DFT results

With HSE06 hybrid DFT, we obtain for ZrHfSe2S2 in P3m1 a computed band gap of 1.32 eV.

Calculations on tetragonal sodium thioantimonate with HSE06 hybrid DFT yield a computed band gap of 3.12 eV.

With DFT-LDA, we obtain for a sheet of SnGeS2Se2 in C2/m (2 layers) (remark: doubtful: the gap is so narrow that the bands may be crossed or inverted) a computed band gap of 0.09 eV.

With GW (G0W0 from PBE), we obtain for rock-salt SrS in Fm-3m (-1.5% biaxial strain in the (001) plane) a computed band gap of 3.78 eV. Experimentally, unstrained SrS (Fm-3m) has a band gap of 4.1 eV.